Values from experiment

ZnLiAs (C1, F-43m, Z = 4) | measured | unit cell volume 210 Å³
CuAs12P4S12Br (P31c, 120 atoms per cell, 295 K, diffraction) | measured | unit cell volume 3350 Å³